Simulation summary

r²SCAN+rVV10 predicts that monoclinic CrCs2Cu2Te4 in C2/m, no. 12 has an absolute value of eQV_zz/h at the copper nucleus of 14.1 MHz, a max. NQR freq. (Cu) of 7.94 MHz, an EFG V_zz (Cr) of 1.20 ×10²¹ V/m², an EFG asymmetry parameter η at the Cr site of 0.39, an absolute value of eQV_zz/h at the chromium nucleus of 4.34 MHz and a max. NQR freq. (Cr) of 2.22 MHz. r²SCAN predicts that cubic RhZn in Pm-3m, no. 221 has a vibrational contribution to the free energy at 50 K of 31 meV atom⁻¹, a vibrational contribution to the free energy at 100 K of 28 meV atom⁻¹, a vibrational contribution to the free energy at 200 K of 10 meV atom⁻¹, a vibrational contribution to the free energy at 298 K of -19 meV atom⁻¹, a vibrational contribution to the free energy at 600 K of -150 meV atom⁻¹ and a vibrational contribution to the free energy at 1000 K of -384 meV atom⁻¹. PET-OMat-S (machine-learned potential) gives Cd substituting for Ga (site 3 of 3) in Ga3AlNAs3 in Pmm2 (1 in 12) an energy of substitution of 0.66 eV. r²SCAN gives monoclinic AgAuBa2Zn in P21/m, no. 11 an interband ε_2 at 3 eV of 5.2 and an interband ε_2 at 5 eV of 3.9. HSE06 predicts that cubic AlCo7 in Fm-3m, no. 225 (uniaxially strained by +1.5% along [001]) has a lowest q = 0 optical phonon frequency ν_opt (minus sign if imaginary) of 136.2 cm-1. a dielectric-dependent hybrid with spin–orbit coupling gives the PbSnO3–Sr0.5Ba0.5HfO3 heterointerface grown on Ba0.5Pb0.5SnO3(001) a valence band offset E_v(PbSnO3) − E_v(Sr0.5Ba0.5HfO3) of 0.809 eV, a calculated band gap of PbSnO3 of 3.04 eV and a calculated band gap of Sr0.5Ba0.5HfO3 of 5.97 eV. r²SCAN+rVV10 predicts that monoclinic I5Rb2Sn in Cm, no. 8 has an E_f of -1.01 eV per atom. r²SCAN predicts that trigonal ZnGeF6 (zinc hexafluorogermanate) in P-31c, no. 163 (temp. 300 K) has a phonon frequency at which cumulative κ_lat reaches 50% of the total of 58 cm-1 and a phonon frequency at which cumulative κ_lat reaches 90% of the total of 159 cm-1. r²SCAN predicts that monoclinic B2Pd6Sn in C2/m, no. 12 has a mean Bader atomic volume of palladium of 16.6 Å³, a mean Bader atomic volume of tin of 17.7 Å³ and a mean Bader atomic volume of boron of 6.5 Å³. r²SCAN+rVV10 shifted to the HSE06 gap predicts that trigonal AlTe (aluminum monotelluride) in P-3m1, no. 164 has a calculated absorption onset relative to the band gap of 1.02 eV, a direct optical absorption onset E_onset at 10 μm⁻¹ of 3.17 eV, a direct absorption coefficient at 589 nm of 0.00 per μm and an ideal PCE at 0.5 μm absorber thickness (direct transitions only) of 7.8 %. r²SCAN gives monoclinic AlAu6In in C2/m, no. 12 an atomic volume of 18.2 Å3/atom. PET-OMat-S (machine-learned potential) predicts that monoclinic AsIn2Mg4N8P in Pm, no. 6 has a Voigt–Reuss–Hill shear modulus of 74.40 GPa, an E_VRH of 188.1 GPa, a highest Γ-point phonon frequency of the simulation cell of 848.8 cm-1, an energy relative to the composition-weighted average of Mg2InPN4 and Mg2InAsN4 in their Pmn21 forms of 4.415 meV atom⁻¹, a Voigt-Reuss-Hill Poisson ratio ν_VRH of 0.264 and a longitudinal sound speed in the polycrystalline material of 7.218 km/s. When BaHCl (P4/nmm) is measured, the density is 4.15 g/cm³ (PbFCl type). r²SCAN+rVV10 gives BaHCl in P4/nmm a crystallographic density D_x of 4.21 g/cm3, a ΔE vs. competing phases of -45 meV atom⁻¹ and a crystal binding energy relative to isolated atoms of 3.87 eV per atom. r²SCAN+rVV10 gives Pm-3m ScAl3(111) on Fm-3m BaF2(111) (remark: this method failed a lab check: work of separation) an ideal work of separation of 0.535 J/m². r²SCAN predicts that Y2MnRh4As3 in P-4m2 has a maximum spin moment within an atomic sphere of 3.63 μB. r²SCAN+rVV10 gives triclinic Al2O12Si4 in P-1, no. 2 a mean Bader atomic volume of aluminum of 3.1 Å³, a mean Bader atomic volume of silicon of 2.7 Å³ and a mean Bader atomic volume of oxygen of 16.1 Å³. r²SCAN gives LaAg2Al in Pnma a mean net atomic charge of La from Bader analysis of 1.44 e, a mean net atomic charge of Ag from Bader analysis of -1.01 e and a mean net atomic charge of Al from Bader analysis of 0.58 e. r²SCAN gives trigonal ClFKNSr2 in P3m1, no. 156 a crystallographic density D_x of 3.60 g/cm3 and a crystal binding energy relative to isolated atoms of 3.99 eV per atom. HSE06 predicts that monoclinic Ba6Bi2PTe in P21/c, no. 14 has a calculated E_gap of 0.00 eV. r²SCAN with spin–orbit coupling predicts that conduction-band electrons in monoclinic Ag2CdGeSeTe3 in Cm, no. 8 (remark: The undoped crystal's own electrons and holes change the coefficient by 10 μV/K or more up to 10¹⁹ per cm³ at 600 K and up to 10¹⁹ at 900 K, and the second set's often at heavier doping and lower temperature too. Those values hang on the gap, and on giving electrons and holes the same relaxation time. r2SCAN usually makes a gap too narrow. HSE06 gives these bands a gap of 0.50 eV) has a S (600 K, doping 1e+18 cm⁻³) of -145 μV K⁻¹, a S (600 K, doping 1e+19 cm⁻³) of -190 μV K⁻¹ and a S (600 K, doping 1e+20 cm⁻³) of -111 μV K⁻¹. r²SCAN predicts that rhombohedral BiIn2Te in R-3m, no. 166 has a net spin moment of 0.00 Bohr magnetons per atom. r²SCAN predicts that tetragonal CuFeGe2Y in I-4m2, no. 119 has an ω_p of 2.67 eV, a v_F,rms of 3.19 ×10⁵ m/s, a figure of merit ρ_0λ of 23.6 ×10⁻¹⁶ Ω m², a minimum unscreened plasma frequency of 2.52 eV, a largest principal value of ω_p of 2.95 eV and a resistivity–mean free path product along the best axis of 19.9 ×10⁻¹⁶ Ω m². HSE06 gives Y on Si's site in amorphous Si4O5N2 (remark: this method failed its lab check in oxides; a learned potential made the glass; HSE06 spreads holes too much in silica) a std. dev. of the 0/-1 charge transition level (above VBM, over sites) of 0.23 eV. r²SCAN+rVV10 predicts that orthorhombic BiInMg3 in Cmcm, no. 63 has a mean Bader atomic volume of magnesium of 9.2 Å³, a mean Bader atomic volume of indium of 42.8 Å³ and a mean Bader atomic volume of bismuth of 49.8 Å³. r²SCAN predicts that tetragonal LaN4PZn2 in I-42m, no. 121 has an energy above the convex hull of 0.0 meV atom⁻¹, a crystal binding energy relative to isolated atoms of 4.55 eV per atom and a crystallographic density D_x of 6.20 g/cm3. r²SCAN predicts that the (120) tetragonal Ba4F10Sr surface in I4/m, no. 87 (terminated by Ba4F10Sr over Ba4F10Sr, from the bulk band edges) has a conduction band minimum below the vacuum level of -0.21 eV. r²SCAN+D3(BJ) gives orthorhombic Br5ClO6Os3 in Fmm2, no. 42 (uniaxially strained by -1% along [100]) a near-Fermi-level density of states (DOS, window half-width ≈ 0.4 eV) of 0.657 states/eV per atom, an elastic strain energy of 0.845 meV atom⁻¹ and a σ (uniaxial, tension positive) of -1.254 GPa. r²SCAN gives monoclinic As4Fe3Rh in Pm, no. 6 a C44 of 66.7 GPa, a C55 of 92.7 GPa, a C66 of 95.5 GPa, a C15 of -2.3 GPa, a C25 of -6.2 GPa and a C35 of -0.5 GPa. r²SCAN+U predicts that monoclinic Ca4CoNi3O24Si8 in P2, no. 3 has a C11 of 242 GPa, a C12 of 67.2 GPa, a C13 of 82.3 GPa, a C22 of 185 GPa, a C23 of 93.9 GPa and a C33 of 238 GPa. Measurements on Bi2NiMnO6 (C2) find a Curie-Weiss temperature of 140 K (roughly, from the magnetic susceptibility, on a polycrystal). Measurements on Bi2NiMnO6 (distorted double perovskite) find a Curie temperature of 140 K (synthesised at 6 GPa). r²SCAN+U gives Bi2NiMnO6 in P21/c a Curie temperature T_C of 147 K, a T_ord (mean field) of 216 K, a paramagnetic Curie–Weiss temperature of 201 K, a total magnon bandwidth W_mag of 99 meV, a spin-wave stiffness constant D of 90 meV Å² and an exchange stiffness A of 1.6 pJ/m. DD-RSH-CAM predicts that the point defect Se_As in orthorhombic AsInS3 in Cmc21, no. 36 (remark: further charges may be stable) has a charge-state transition level (+/-) referenced to the VBM of 0.68 eV and a charge-state transition level (+/-) under the CBM of 0.87 eV. r²SCAN+rVV10 predicts that HfZrPtTe6 in Cm has a mean bond length between the Te site and its 3 nearest neighbours of 2.841 angstrom.